First-principles data

K₄BeAs₂ (R-3m, rhombohedral) by r2SCAN+rVV10 → highest phonon frequency 810 cm-1, highest longitudinal phonon frequency at gamma 810 cm-1, mean phonon frequency 156 cm-1, Debye temperature of the mean phonon frequency 298 K, widest phonon gap 462 cm-1, zero point energy 28.9 meV/atom
Hf3SnO8 (P2), electrons by HSE06 with spin–orbit coupling → highest power factor over relaxation time (with a coefficient of at least 100 microvolt per K, 600 K) 14 ×10¹⁰ W/(m K² s)
V₃SbO₉ (Cc, monoclinic) by r2SCAN → mean Bader basin volume (V) 7.8 Å³, mean Bader basin volume (Sb) 19.5 Å³, mean Bader basin volume (O) 18.5 Å³
HgBr₂ (P-3m1, trigonal) by HSE06 → theoretical band gap 2.63 eV [expt.: HgBr2 (Cmc21): band gap = 3.6 eV (diffuse reflectance)]
Fe3Co2Pt3 (Immm) by r2SCAN → electrons per atom (filled shells, Fe 3d) 6.6, band centre from the Fermi level (filled shells, Fe 3d) -3.34 eV, electrons per atom (filled shells, Co 3d) 7.7, band centre from the Fermi level (filled shells, Co 3d) -2.58 eV, electrons per atom (filled shells, Pt 5d) 9.0, band centre from the Fermi level (filled shells, Pt 5d) -3.98 eV
La₄RuSn₂ (C2/m, monoclinic) by r2SCAN → states at Fermi level with spin-orbit coupling 0.66 per eV per atom
Y8PtAg2 (C2/m) by r2SCAN → volume 27.5 Å³ per atom
Co6Zn2CN (P4/mmm) by r2SCAN → width of hyperbolic range 0.00 eV, mean interband ε2 from 800 to 2500 nm 28
LaYO₃ (P-6m2, hexagonal), (0001) biaxial strain, ε = -0.8% by HSE06 → lattice constant a 6.087 Å, lattice constant c 3.144 Å, density 4.540 g/cm³, mean distance to the nearest neighbour 2.323 Å, shortest distance from Y to its first shell of neighbours 2.300 Å, longest distance from Y to its first shell of neighbours 2.300 Å
In₈Ga (I4/mmm, tetragonal) by r2SCAN → interband ε2 (3 eV) 4.4, interband ε2 (5 eV) 0.91
Ba₃PrInS₆ (R-3c, rhombohedral) by r2SCAN+rVV10 → distance to the next valence band 0.00 eV
Bi(BF₄)₃ (P6₃/m, hexagonal), lead substitutional on bismuth by r2SCAN with HSE06 band edges → transition level above valence band (+1/0) 1.88 eV, transition level below conduction band (+1/0) 6.08 eV, transition level above valence band (0/-1) 1.93 eV, transition level below conduction band (0/-1) 6.03 eV
Li3Be2(PO4)F4 (R3), start: r²SCAN by GW (G0W0@r2SCAN) → theoretical band gap 10.51 eV
Mg₃Ru₂O₉ (P-1, triclinic) by HSE06 → theoretical least direct gap 1.71 eV, theoretical band gap with spin-orbit coupling 1.71 eV
CsGdW₂O₈ (P-3m1, trigonal) by r2SCAN → field gradient Vzz (Cs) -4.26 ×10²¹ V/m², field gradient's asymmetry (Cs) 0.00, quadrupole coupling size (Cs) 0.353 MHz, highest NQR line (Cs) 0.076 MHz, field gradient Vzz (Gd) -7.28 ×10²¹ V/m², field gradient's asymmetry (Gd) 0.00
Si₃CO₈ (C2, monoclinic) by r2SCAN (remark: doubtful) → hole mass (harmonic mean over directions) 5.423 m_e